DFT results

We ran r2SCAN on tetragonal NbKRb<sub>2</sub>OF<sub>5</sub> (space group I4mm, #107) and found that its effective valence band density of states (300 K) is 1.3e+21 cm⁻³.
When berlinite (AlPO<sub>4</sub>) (space group P3<sub>1</sub>21, #152) is calculated with r2SCAN, the heat of formation is -2.86 eV per atom. As measured, it has a formation enthalpy of -1734 kJ/mol (298.15 K, HF solution calorimetry of Juza et al.).